DFT results

Task: estimate the PET-OMAD-S (machine-learned potential) result for zircon-type LuPO$_4$ (I4$_1$/amd, #141).
Answer: shear modulus (Hill average) 68.72 GPa, Young's modulus (Hill average) 172.2 GPa, elastic constant C11 211.2 GPa, elastic constant C12 54.29 GPa, elastic constant C13 60.32 GPa and elastic constant C33 284.0 GPa
Measurements on it find a shear modulus of 73.3 GPa (Hill average of elastic constants measured by Brillouin scattering), a Young's modulus of 192.1 GPa (Hill average of elastic constants measured by Brillouin scattering), a C11 of 320 GPa (Brillouin scattering), a C12 of 36 GPa (Brillouin scattering), a C13 of 115 GPa (Brillouin scattering) and a C33 of 382 GPa (Brillouin scattering).

Task: estimate the PBEsol result for KNbS$_3$ (R3m, #160).
Answer: shear modulus (Hill average) 18.79 GPa, Young's modulus (Hill average) 50.72 GPa, elastic constant C11 98.37 GPa, elastic constant C12 42.56 GPa and elastic constant C13 37.42 GPa

Q: What does PET-OMAD-S (machine-learned potential) give for TaP (I4$_1$md, #109)?
A: The shear modulus (Hill average) is 108.6 GPa, the Young's modulus (Hill average) is 276.3 GPa, the elastic constant C11 is 337.8 GPa, the elastic constant C12 is 168.8 GPa, the elastic constant C13 is 138.0 GPa and the elastic constant C33 is 271.6 GPa.

Q: What does PET-OMAD-S (machine-learned potential) give for zinc-blende GeC (F-43m, #216)?
A: The shear modulus (Hill average) is 141.7 GPa, the Young's modulus (Hill average) is 335.8 GPa, the highest zone-centre vibration of the computed cell is 742.9 cm⁻¹, the energy of mixing from Ge and C in the Fd-3m structure is 363.3 meV/atom, the Poisson's ratio (Hill average) is 0.185 and the longitudinal speed of sound in a polycrystal is 7.872 km/s.

Task: estimate the PBEsol result for tetragonal LaVO$_4$.
Answer: shear modulus (Hill average) 34.84 GPa, Young's modulus (Hill average) 95.05 GPa, elastic constant C11 199.3 GPa, elastic constant C12 38.72 GPa and elastic constant C13 78.04 GPa

Q: What does PBEsol give for wurtzite MgTe?
A: The shear modulus (Hill average) is 11.13 GPa, the Young's modulus (Hill average) is 30.30 GPa, the elastic constant C11 is 52.51 GPa, the elastic constant C12 is 31.01 GPa and the elastic constant C13 is 26.26 GPa.

Task: estimate the WC result for double perovskite Cs$_2$AgAsBr$_6$.
Answer: shear modulus (Hill average) 12.56 GPa, Young's modulus (Hill average) 33.10 GPa, elastic constant C11 55.47 GPa, elastic constant C12 17.55 GPa and elastic constant C44 9.48 GPa

Q: What does PET-OMat-S+D3(BJ) (machine-learned potential) give for ScYN$_2$ (R3m, #160)?
A: The shear modulus (Hill average) is 36.54 GPa, the Young's modulus (Hill average) is 100.0 GPa, the elastic constant C11 is 187.6 GPa, the elastic constant C12 is 99.61 GPa, the elastic constant C13 is 90.28 GPa and the elastic constant C33 is 210.0 GPa.

Q: What does PBEsol give for cubic BaSnO$_3$ (Pm-3m, #221) (at p = 10 GPa)?
A: The shear modulus (Hill average) is 114.0 GPa, the Young's modulus (Hill average) is 287.3 GPa, the elastic constant C11 is 368.4 GPa, the elastic constant C12 is 114.9 GPa and the elastic constant C44 is 106.2 GPa.
In experiments on BaSnO3 (Pm-3m) at ambient pressure, the Young's modulus is 244 GPa (ceramic, 298 K, 95% dense). In experiments on BaSnO3 (cubic, Pm-3m) at ambient pressure, the shear modulus is 99.9 GPa (ceramic, 298 K, about 95% dense).

Task: estimate the PET-MAD-S 1.6 (machine-learned potential) result for Al$_2$ScInN$_4$ (R-3m, #166).
Answer: shear modulus (Hill average) 151.8 GPa, Young's modulus (Hill average) 372.2 GPa, elastic constant C11 450.6 GPa, elastic constant C12 133.5 GPa, elastic constant C13 89.50 GPa and elastic constant C33 511.0 GPa

Task: estimate the PET-OMAD-S (machine-learned potential) result for HfTa$_3$C$_4$ (Pm-3m, #221).
Answer: shear modulus (Hill average) 161.2 GPa, Young's modulus (Hill average) 407.9 GPa, highest zone-centre vibration of the computed cell 658.4 cm⁻¹, energy of mixing from TaC and HfC in the Fm-3m structure -23.20 meV/atom, Poisson's ratio (Hill average) 0.265 and longitudinal speed of sound in a polycrystal 5.949 km/s

Q: What does PBEsol give for Cu3AlIn2O6 (C2/m)?
A: The shear modulus (Hill average) is 49.54 GPa, the Young's modulus (Hill average) is 133.8 GPa, the highest zone-centre vibration of the computed cell is 691.0 cm⁻¹, the energy of mixing from CuAlO2 and CuInO2 in the R-3m structure is 28.04 meV/atom, the Poisson's ratio (Hill average) is 0.350 and the longitudinal speed of sound in a polycrystal is 5.945 km/s.

Q: What does GFN1-xTB (tight binding) give for ordered Si$_{0.5}$Sn$_{0.5}$ (P6$_3$mc, #186)?
A: The shear modulus (Hill average) is 22.48 GPa, the Young's modulus (Hill average) is 60.32 GPa, the elastic constant C11 is 92.62 GPa, the elastic constant C12 is 51.53 GPa, the elastic constant C13 is 40.67 GPa and the elastic constant C33 is 122.3 GPa.

Q: What does PET-MAD-S 1.6 (machine-learned potential) give for Ta$_2$NbCN$_2$ (P-6m2, #187)?
A: The shear modulus (Hill average) is 181.0 GPa, the Young's modulus (Hill average) is 444.6 GPa, the elastic constant C11 is 510.8 GPa, the elastic constant C12 is 131.3 GPa, the elastic constant C13 is 131.4 GPa and the elastic constant C33 is 661.9 GPa.

Task: estimate the PET-OMAD-S (machine-learned potential) result for C (Fd-3m, #227) (at p = 3 GPa).
Answer: shear modulus (Hill average) 476.1 GPa, Young's modulus (Hill average) 1047 GPa, elastic constant C11 975.9 GPa, elastic constant C12 166.2 GPa, elastic constant C44 530.6 GPa and Poisson's ratio (Hill average) 0.100
When C (Fd-3m) at ambient pressure is measured, the Young's modulus is 1140 GPa (single crystal, GHz ultrasonic interferometry). When C (diamond, Fd-3m) at ambient pressure is measured, the shear modulus is 532.6 GPa (single crystal, GHz-ultrasonic interferometry), the C11 is 1076 GPa (single crystal, 298 K, adiabatic), the C12 is 125.2 GPa, the C44 is 550 GPa (single crystal, 298 K) and the Poisson's ratio is 0.07 (indenter).

Q: What does PET-OMAD-S (machine-learned potential) give for CdAg (Pm-3m, #221)?
A: The shear modulus (Hill average) is 16.27 GPa, the Young's modulus (Hill average) is 46.03 GPa, the elastic constant C11 is 90.26 GPa, the elastic constant C12 is 89.83 GPa, the elastic constant C44 is 53.21 GPa and the Poisson's ratio (Hill average) is 0.415.

Task: estimate the PBE result for ordered Ga$_{0.5}$Al$_{0.5}$As (P3m1, #156).
Answer: shear modulus (Hill average) 39.34 GPa, Young's modulus (Hill average) 97.83 GPa, elastic constant C11 121.4 GPa, elastic constant C12 40.55 GPa and elastic constant C13 27.45 GPa

Q: What does MACE-MPA-0 (machine-learned potential) give for AlIn$_2$GaO$_6$ (R3, #146)?
A: The shear modulus (Hill average) is 79.49 GPa, the Young's modulus (Hill average) is 207.9 GPa, the elastic constant C11 is 314.4 GPa, the elastic constant C12 is 152.3 GPa, the elastic constant C13 is 109.7 GPa and the elastic constant C33 is 262.9 GPa.

Q: What does PET-OMAD-S (machine-learned potential) give for ordered InP$_{0.5}$Sb$_{0.5}$ (P-4m2, #115)?
A: The shear modulus (Hill average) is 22.97 GPa, the Young's modulus (Hill average) is 59.95 GPa, the elastic constant C11 is 90.04 GPa, the elastic constant C12 is 23.18 GPa, the elastic constant C13 is 40.52 GPa and the elastic constant C33 is 72.13 GPa.

Q: What does PBEsol give for NaNCO (R3m, #160) (under biaxial strain of +2.4% in the (0001) plane)?
A: The shear modulus (Hill average) is 6.10 GPa, the Young's modulus (Hill average) is 16.80 GPa, the elastic constant C11 is 30.31 GPa, the elastic constant C12 is 10.30 GPa and the elastic constant C13 is 17.16 GPa.

Task: estimate the PBEsol result for zinc-blende AlP (F-43m, #216) (at p = 3 GPa).
Answer: shear modulus (Hill average) 45.70 GPa, Young's modulus (Hill average) 118.8 GPa, elastic constant C11 138.7 GPa, elastic constant C12 78.76 GPa and elastic constant C44 60.63 GPa

Task: estimate the PET-OMAD-S (machine-learned potential) result for calcite-type GaBO$_3$ (R-3c, #167).
Answer: shear modulus (Hill average) 104.5 GPa, Young's modulus (Hill average) 266.4 GPa, elastic constant C11 429.4 GPa, elastic constant C12 156.1 GPa, elastic constant C13 95.45 GPa and elastic constant C33 280.1 GPa

Task: estimate the MACE-MPA-0 (machine-learned potential) result for NaNGeO (R3m, #160).
Answer: shear modulus (Hill average) 8.11 GPa, Young's modulus (Hill average) 21.50 GPa, elastic constant C11 41.26 GPa, elastic constant C12 17.00 GPa, elastic constant C13 4.75 GPa and elastic constant C33 48.70 GPa

Task: estimate the SevenNet-l3i5 (machine-learned potential) result for Hf$_2$TaC$_2$N (P-3m1, #164).
Answer: shear modulus (Hill average) 138.5 GPa, Young's modulus (Hill average) 354.4 GPa, elastic constant C11 443.2 GPa, elastic constant C12 176.8 GPa, elastic constant C13 183.3 GPa and elastic constant C33 439.3 GPa